B1 KBr / B3LYP (remark: of the electrons alone, at long wavelengths) / refraction index: 1.54 / optical birefringence: 0.000 [experimental value: refractive index = 1.56 (at 587.6 nm, 295 K)]
galena (PbS), lattice parameters and atomic positions from r2SCAN+rVV10 / r²SCAN+rVV10 with independent particles and HSE06's gap (remark: at long wavelengths) / refraction index: 3.71 / optical birefringence: 0.000 [experimental value: refractive index = 4.2 (mean over infrared transmission region)]
rutile SnO2 / revPBE (remark: of the electrons alone, at long wavelengths) / refraction index: 2.22 / optical birefringence: 0.0574 [experimental value: refractive index = 2.1, size of the birefringence = 0.1 (cassiterite, single crystal, natural gem)]
mullite-type BiMn2O5, lattice parameters and atomic positions from r2SCAN+rVV10 / DFT-HSE06 (remark: on the structure from r²SCAN+rVV10, of the electrons alone, at long wavelengths) / refraction index: 2.52 / optical birefringence: 0.261